DFT results

| crystal | space group | functional | result | expt. |
|---|---|---|---|---|
| LaNiF₆ | P-1, no. 2 | r2SCAN+U | D_calc 5.55 g/cc; signed distance to the hull of all other phases (positive above) 31 meV/atom | - |
| ordered Na₀.₅Li₀.₅Au₂ | F-43m, no. 216 | r2SCAN meta-GGA | D_calc 11.52 g/cc; signed distance to the hull of all other phases (positive above) 46 meV/atom; E_coh per atom 3.08 eV/atom; electronic DOS g(E_F) 0.26 per eV per atom | - |
| α-SnO | - | r2SCAN+rVV10 | D_calc 6.52 g/cc; signed distance to the hull of all other phases (positive above) 39 meV/atom; E_coh per atom 4.58 eV/atom | density = 6.4 g/cm³ (tetragonal, PbO (red) type, X-ray), cohesive energy = 837.1 kJ/mol, or 4.338 eV per atom (standard enthalpy of atomisation at 298 K) |
| Ba₂PdTe | R-3m, no. 166 | r2SCAN+rVV10 | D_calc 5.50 g/cc; E_coh per atom 4.06 eV/atom | - |
| MgCo4Ge3 | R3 | r2SCAN meta-GGA | D_calc 8.00 g/cc; E_coh per atom 4.07 eV/atom; electronic DOS g(E_F) 0.318 per eV per atom | - |
| Ce₄O₄Br₃ | I4/mmm, no. 139 | r2SCAN+rVV10 | D_calc 6.27 g/cc; E_coh per atom 6.16 eV/atom | - |
| TlGe₂I₅ | I4/mcm, no. 140 | r2SCAN meta-GGA | D_calc 5.40 g/cc; signed distance to the hull of all other phases (positive above) 56 meV/atom; E_coh per atom 2.38 eV/atom | - |
| C15 ZrNi₂ | - | DFT (PBE) | D_calc 8.19 g/cc; signed distance to the hull of all other phases (positive above) 51 meV/atom; E_coh per atom 5.66 eV/atom; electronic DOS g(E_F) 1.10 per eV per atom | - |
| PaIO₆ | R-3, no. 148 | r2SCAN meta-GGA | D_calc 6.21 g/cc; signed distance to the hull of all other phases (positive above) 2 meV/atom; E_coh per atom 4.87 eV/atom | - |
| CaFe2O4 | Fd-3m | r2SCAN+U | D_calc 4.20 g/cc; signed distance to the hull of all other phases (positive above) 84 meV/atom | CaFe2O4 (Pnma): density = 4.68 g/cm³ |
| β-Ca₃Al₂N₄ | - | DFT (PBE) | D_calc 3.14 g/cc; signed distance to the hull of all other phases (positive above) 11 meV/atom; E_coh per atom 4.85 eV/atom | Ca3Al2N4 (monoclinic, first polymorph): density = 3.097 g/cm³ (single crystal, calculated from X-ray cell) |
| LaGa2 | P6/mmm | DFT (PBEsol) | D_calc 6.684 g/cc; mean nearest-neighbor separation 2.743 Å; a-axis length 4.272 Å; c-axis lattice parameter 4.374 Å; ⟨d⟩ from the La site to its 12 NNs 3.297 Å | a = 4.313, c = 4.415 Å (diffraction) |
| K₂P₃ | Fddd, no. 70 | LAK | D_calc 1.99 g/cc; signed distance to the hull of all other phases (positive above) -43 meV/atom | - |
| KNaS | P-43m, no. 215 | r2SCAN meta-GGA | D_calc 1.85 g/cc; signed distance to the hull of all other phases (positive above) 65 meV/atom; E_coh per atom 2.86 eV/atom | - |
| NaAlF₄ | Cmcm, no. 63 | r2SCAN+rVV10 | D_calc 2.99 g/cc; signed distance to the hull of all other phases (positive above) 7 meV/atom; E_coh per atom 5.04 eV/atom | - |
| KCuAlF₆ | P-42₁m, no. 113 | r2SCAN+rVV10 | D_calc 3.51 g/cc; signed distance to the hull of all other phases (positive above) 49 meV/atom; E_coh per atom 4.61 eV/atom | - |
| TlCr(SO₄)₂ | C2/m, no. 12 | r2SCAN meta-GGA | D_calc 4.38 g/cc; signed distance to the hull of all other phases (positive above) -30 meV/atom; E_coh per atom 4.51 eV/atom | - |
| Y₂TiGeO₇ | Cm, no. 8 | r2SCAN meta-GGA | D_calc 4.30 g/cc; E_coh per atom 6.56 eV/atom | - |
| ZrSnSe₄ | Imm2, no. 44 | optB86b-vdW | D_calc 5.57 g/cc; signed distance to the hull of all other phases (positive above) 38 meV/atom | - |
| MnFe₂TiS₄ | P-42m, no. 111 | r2SCAN meta-GGA | D_calc 3.30 g/cc; signed distance to the hull of all other phases (positive above) 125 meV/atom; E_coh per atom 4.51 eV/atom | - |
| α-CuAlCl₄ | - | r2SCAN+rVV10 | D_calc 2.75 g/cc; E_coh per atom 3.63 eV/atom | - |
| Ca2SF2 | P-3m1 | r2SCAN meta-GGA | D_calc 2.89 g/cc; signed distance to the hull of all other phases (positive above) 35 meV/atom; E_coh per atom 5.27 eV/atom | - |
| Sc₃Os | Pm-3n, no. 223 | r2SCAN meta-GGA | D_calc 6.90 g/cc; E_coh per atom 5.06 eV/atom; electronic DOS g(E_F) 1.23 per eV per atom | - |
| PbFe₂O₄ | P6₃22, no. 182 | r2SCAN+U | D_calc 5.91 g/cc | - |
| ordered Cs₀.₅Na₀.₅Cu₃S₂ | C2/m, no. 12 | r2SCAN meta-GGA | D_calc 5.13 g/cc; signed distance to the hull of all other phases (positive above) 45 meV/atom; E_coh per atom 3.62 eV/atom | - |
| ZnNiS₂ | Pc, no. 7 | r2SCAN meta-GGA | D_calc 4.22 g/cc; E_coh per atom 3.64 eV/atom; electronic DOS g(E_F) 0.08 per eV per atom | - |
| BaCdSbP | I4/mmm, no. 139 | r2SCAN+rVV10 | D_calc 5.95 g/cc; signed distance to the hull of all other phases (positive above) 34 meV/atom; E_coh per atom 3.26 eV/atom; electronic DOS g(E_F) 0.08 per eV per atom | - |
| Tl₂SeO₃ | Cc, no. 9 | optB86b-vdW | D_calc 7.27 g/cc | - |
| La₂AuI₂ | R-3m, no. 166 | r2SCAN+rVV10 | D_calc 6.60 g/cc; signed distance to the hull of all other phases (positive above) 45 meV/atom; E_coh per atom 4.33 eV/atom; electronic DOS g(E_F) 0.45 per eV per atom | - |
| MnCuGe | F-43m, no. 216 | r2SCAN meta-GGA | D_calc 6.74 g/cc; E_coh per atom 3.75 eV/atom; electronic DOS g(E_F) 0.22 per eV per atom | - |
| Pt₅Al₃ | Cmmm, no. 65 | DFT (PBE) | D_calc 14.72 g/cc; signed distance to the hull of all other phases (positive above) 4 meV/atom; E_coh per atom 5.65 eV/atom; electronic DOS g(E_F) 0.32 per eV per atom | Pt5Al3 (Pbam): density = 15.342 g/cm³ (X-ray) |
| gamma′-Fe₃PtN | - | r2SCAN meta-GGA | D_calc 10.99 g/cc; signed distance to the hull of all other phases (positive above) -13 meV/atom; E_coh per atom 5.11 eV/atom; electronic DOS g(E_F) 0.66 per eV per atom | - |